Simulation summary

Within r2SCAN, MgAgZn2 [I-4m2] is found to have an atomic volume of 16.1 Å3/atom.
Within r2SCAN, Sc4Cu2AgZn [R-3m] is found to have an atomic volume of 18.1 Å3/atom.
Within MACE-MPA-0 (machine-learned potential), CoCu2In [P4/mmm] is found to have an atomic volume of 13.9 Å3/atom.
AlSi3N5 [Pna2_1] was studied in r2SCAN, where its atomic volume equals 10.7 Å3/atom.
Within HISS, Ni8B3C [P422] is found to have an atomic volume of 8.3 Å3/atom.
HfZrW2Ge2 [I4mm] was studied in HSE06, where its atomic volume equals 17.6 Å3/atom.
Within HSE06, Cs2SnHg2Te4 [C2/m] is found to have an atomic volume of 38.9 Å3/atom.
Within r2SCAN+rVV10, 2H-silver cobalt oxide is found to have an atomic volume of 10.8 Å3/atom.
In2HfSiO7 [Cm] was studied in r2SCAN, where its atomic volume equals 13.5 Å3/atom.
TlSe-type InGaTe2 [I4/mcm] (+1% biaxial strain in the (110) plane) was studied in PBEsol, where its atomic volume equals 28.9 Å3/atom.
Within PBEsol, rutile germanium dioxide [P4_2/mnm] is found to have an atomic volume of 9.4 Å3/atom. Measurements on it find a volume of 9.23 Å³/atom (diffraction).
Within AM05, Sr2Ge4Sb3As [Cm] is found to have an atomic volume of 27.1 Å3/atom.